DFT results

HSE06 hybrid DFT gives Ba3AgSi2O8 in C2/m a sizes of the largest moments within atomic spheres (Ag) of 0.51 μB and a sizes of the largest moments within atomic spheres (O) of 0.11 μB.
r2SCAN meta-GGA predicts that Sc6Ir5Cu in Cmmm has a unscreened plasma energy of free electrons of 3.75 eV, a least unscreened plasma energy over polarisations of 3.24 eV, a lowest plasmon of 12.89 eV, a plasmonic quality −ε1/ε2 at 633 nm of 0.53, a sunlight absorbed by an opaque piece of 39 % and a daylight through a 10 nm film of 40 %.
r2SCAN meta-GGA predicts that V5Ru6Zn in Immm has a states at the Fermi level of 0.72 per eV per atom.
r²SCAN+rVV10 gives Ba2Cu2S3 in C2/m a gap slope with pressure of -60.9 meV/GPa, a theoretical gap slope with log volume of 2.97 eV, a theoretical least direct gap slope with log volume of -0.22 eV and a hydrostatic bulk modulus of 48.8 GPa.
r2SCAN meta-GGA predicts that hafnium(IV) oxide in Pbca (600 K) has a cubic forces at classical thermal displacements percent of harmonic of 17, a four phonon percent of heat carrying phonons scattering of 6 and a tunnelling percent of conductivity of 14.
r2SCAN meta-GGA gives Ag2MnTi2S6 in P-31m a net magnetic moment of 0.0 μB/atom.
DFT (PBEsol) gives MoNi7 in Fm-3m (-3% biaxial strain in the (001) plane) a theoretical band gap of 0.0 eV.
r²SCAN with HSE06 band edges gives In on Li's site in ferroelectric LiNbO3 in R3c (in the growth that favours it most) (remark: further charges may be stable) a formation energy with Fermi level at valence band top (charge +2) of -6.68 eV and a formation energy with Fermi level at valence band top (charge +1) of -2.26 eV.
r²SCAN+U gives KBaFeO3 in Cmce a nearest neighbours (Fe–O) of 1.86 Å, a nearest neighbours (Ba–O) of 2.59 Å and a nearest neighbours (K–O) of 2.79 Å.
r2SCAN meta-GGA gives Y3AgAu2In3 in P-62m a quadrupole coupling size (In) of 108 MHz and a highest NQR line (In) of 18.0 MHz.
r2SCAN meta-GGA predicts that 121Sb Mössbauer spectroscopy of MgPd2Sb in P4/mmm has an isomer shift against InSb (Sb) of 0.68 mm/s, a quadrupole coupling (Sb) of -3.75 mm/s, a field gradient Vzz (Sb) of 8.55 ×10²¹ V/m² and a field gradient's asymmetry (Sb) of 0.00.
r²SCAN+rVV10 gives amorphous SiO2 (remark: a learned potential made the glass; this method failed its lab check; its conductivities tend to be low) a Allen-Feldman thermal conductivity (100 K) of 0.495 W/(m K), a Allen-Feldman thermal conductivity (150 K) of 0.691 W/(m K), a Allen-Feldman thermal conductivity (200 K) of 0.827 W/(m K), a Allen-Feldman thermal conductivity (250 K) of 0.925 W/(m K), a Allen-Feldman thermal conductivity (400 K) of 1.10 W/(m K) and a Allen-Feldman thermal conductivity (500 K) of 1.16 W/(m K).
r²SCAN+rVV10 gives MnUTe3 in Cmcm a states at the Fermi level per eV per atom of its element (Mn 3d) of 0.083, a states at the Fermi level per eV per atom of its element (U 6d) of 0.13, a states at the Fermi level per eV per atom of its element (U 5f) of 1.56, a states at the Fermi level per eV per atom of its element (Te 5s) of 0.007 and a states at the Fermi level per eV per atom of its element (Te 5p) of 0.19.
r2SCAN meta-GGA gives the aluminium tetraoxycarbide (010) surface in Cmc21 (outermost layer O (out of CO), subsurface C (out of CO) and 2 Al) an outer atoms move out from slab middle (O) of -0.38 Å.
r²SCAN+rVV10 gives Hf3TaSe8 in P-3m1 a density of states within about 0.4 eV of the Fermi level of 0.242 states/eV per atom.
r²SCAN+rVV10 gives TlY2CuTe4 in Cmcm a quadrupole coupling size (Cu) of 11.8 MHz and a highest NQR line (Cu) of 6.56 MHz.
r2SCAN meta-GGA gives scheelite-type BaMoO4 in I41/a (at 300 K) a lattice thermal conductivity (a) of 2.8 W/(m K), a lattice thermal conductivity (b) of 2.8 W/(m K) and a lattice thermal conductivity (c) of 2.2 W/(m K).
r2SCAN meta-GGA gives calcite-type zinc(II) carbonate a volume of 9 Å³/atom. Experimentally, ZnCO3 (R-3c) has a volume of 9.39 Å³/atom (diffraction).
HSE06 hybrid DFT predicts that interstitial O in Ba2SrO3 in Immm (remark: further charges may be stable) has a transition level above valence band (0/-2) of 2.40 eV and a transition level below conduction band (0/-2) of 1.14 eV.
r2SCAN meta-GGA predicts that Hf4C2BiP in P-6m2 has a bulk modulus of 155 GPa.
r²SCAN+rVV10 gives Pb2ScPaS6 in R3 an electrons per atom (filled shells, Pb 6s) of 1.9, a band centre from the valence band top (filled shells, Pb 6s) of -6.55 eV, an electrons per atom (filled shells, Pb 6p) of 1.4, an electrons per atom (filled shells, Sc 3d) of 1.6, an electrons per atom (filled shells, Pa 6d) of 2.7 and an electrons per atom (filled shells, Pa 5f) of 1.7.
r²SCAN+SOC predicts that MgSn(CO3)2 in R-3 has a valence spin splitting of 0.00 meV, a valence spin splitting coefficient α of 0.00 eV Å, a conduction spin splitting of 0.00 meV and a conduction spin splitting coefficient α of 0.00 eV Å.
r2SCAN meta-GGA predicts that Sc6TeO12 in R-3 has a formation energy of -3.3 eV/atom.
r2SCAN meta-GGA predicts that NbV2Fe3 in P4/mmm has a Curie temperature of 1200 K, a mean field temperature of 1650 K, a Curie Weiss temperature of -2510 K and a magnon bandwidth of 738 meV.